DFT results

Ge3ZrO8 (space group Amm2) | r2SCAN+rVV10 | calculated band gap: 2.45 eV
BaCu2S2 (space group I4/mmm), +1% biaxial strain in the (001) plane | HSEsol | calculated band gap: 1.16 eV; vs experiment: unstrained BaCu2S2 (α, Pnma): band gap 2.3 eV
CdCl2-type NiCl2 (space group R-3m), -2% biaxial strain parallel to (0001) | LDA | calculated band gap: 0.55 eV; vs experiment: unstrained NiCl2 (R-3m): band gap 4.7 eV (single crystal, 100 K, photoconductivity)
Sc2C3N6 (space group P63/mcm) | r²SCAN | calculated band gap: 2.92 eV
SnHfS2Se2, 2D form, in-plane uniaxial ε = -1%, ⊥ shortest lattice translation | r²SCAN | calculated band gap: 0.15 eV
InAg3Se2I2 (space group P-4m2) | HSE | calculated band gap: 1.14 eV
VTe (space group Cmcm), constrained to the VSe lattice | r²SCAN | calculated band gap: 0.41 eV
ordered Na1.5Li0.5BeF4 (space group C2/c) | GGA-PBEsol | calculated band gap: 7.05 eV
TeI2 (space group C2/m) | HSE | calculated band gap: 0.77 eV
TiSnPb2O6 (space group P4mm), +2% biaxial strain parallel to (001) | revPBE | calculated band gap: 2.20 eV
TlI3O9 (space group R-3) | an optimally tuned hybrid with spin-orbit coupling | calculated band gap: 4.17 eV
In3P2SI (space group Pmn21) | HSE | calculated band gap: 1.04 eV
CdBiSe2Cl (space group C2/m) | HSE | calculated band gap: 1.99 eV
LiF (space group Fm-3m) | GW (G₀W₀@LDA) | calculated band gap: 14.08 eV; vs experiment: band gap 13.6 eV (direct, at zone centre)
zinc-blende ZnS (space group F-43m), under an applied pressure of 4.5 GPa | PBE0@PBE | calculated band gap: 4.41 eV; vs experiment: ZnS (sphalerite, F-43m) at ambient pressure: band gap 3.54 eV (298 K)
Al2In2ZnO7 (space group R3m) | TASK | calculated band gap: 3.48 eV